Simulation summary

We ran r²SCAN+U on Hg2CrPaO6 (R-3) and found that its conduction-band density-of-states effective mass is 0.65 m_e, its effective density of states in the conduction band at 300 K is 1.3e+19 cm^-3, its energy difference from the first conduction band to the next with the same spin is 0.72 eV, its effective hole mass is 2.7 m_e, its hole DOS mass m$_{dh}$ is 4.3 m_e and its VB effective density of states at 300 K is 2.3e+20 cm^-3.
We ran r²SCAN with HSE06 band edges on the point defect $\mathrm{Br_{i}}$ in K$_{3}$B$_{6}$O$_{10}$Br (#160) and found that its zero-phonon transition energy for electron capture by the q = 0 defect is 3.69 eV, its Franck–Condon shift for electron capture at charge 0 is 1.62 eV, its mean phonon energy E$_{ph}$ for capture of an electron by the 0 charge state is 46 meV, its lower bound on the Huang–Rhys factor S for electron capture in charge state 0 is 34.9, its classical nonradiative multiphonon (NMP) barrier for electron capture in charge state 0 is 0.66 eV and its emission peak energy for radiative electron capture in charge state 0 is 2.07 eV.
We ran DFT-HSE06 on AgNbS$_{3}$ (#2) and found that its calculated energy band gap of an isolated layer is 0.64 eV.
We ran DFT-PBEsol on Pb3Ge3Si2 (Pmm2) and found that its Debye temperature (elastic) is 192.0 K.
We ran DFT-r2SCAN on Zn$_{3}$BeO$_{4}$ (#31) and found that its max. EO coefficient r$_{ij}$ is 2.31 pm/V, its maximum n³r is 17.7 pm/V and its maximum electro-optic figure of merit n³r/ε (ε along the field) is 1.95 pm/V.
We ran DFT-r2SCAN on Ni$_{7}$AlSi$_{2}$ (#139) and found that its Ni 3d contribution to N(E$_{F}$) in states per eV per Ni atom is 0.35, its Al 3p contribution to N(E$_{F}$) in states per eV per Al atom is 0.20 and its Si 3p contribution to N(E$_{F}$) in states per eV per Si atom is 0.24.
When RbMnP (#129) (at 300 K) is calculated with r²SCAN+rVV10, the median free path of the heat carriers is 55 nm, the median velocity of the phonons responsible for heat conduction is 2.2 km/s and the κ-weighted median phonon relaxation time is 21 ps.
We ran DFT-r2SCAN on La2NiRu (P21/m) and found that its absorptive part of the interband relative permittivity at 3 eV is 17 and its absorptive part of the interband relative permittivity at 5 eV is 6.5.
We ran DFT-r2SCAN on PuH$_{2}$CP$_{2}$O$_{6}$ (#12) and found that its vibrational contribution to the free energy at 50 K is 128 meV/atom, its vibrational contribution to the free energy at 100 K is 127 meV/atom, its vibrational contribution to the free energy at 200 K is 120 meV/atom, its vibrational contribution to the free energy at 298 K is 108 meV/atom, its vibrational contribution to the free energy at 600 K is 43 meV/atom and its vibrational contribution to the free energy at 1000 K is -91 meV/atom.
When Mn$_{3}$Fe$_{26}$ (#160) is calculated with DFT-r2SCAN, the total magnetic moment per atom is 2.03 μ_B/atom.
Experimentally, Fe2B (I4/mcm) has an ordered moment of 1.9 μB (tetragonal CuAl2-type, for Fe). We ran WC on diiron boride (#140) and found that its N(E) within ~0.2 eV of E$_{F}$ is 0.851 states/eV per atom, its spin polarization near E$_{F}$ is -8.49 % and its highest spin moment of any atom is 1.667 μ_B.
We ran DFT-r2SCAN on Ti3Pt5 on AlGaAs2(001) and found that its interfacial energy per unit area (γ$_{int}$) is 0.94 J/m2.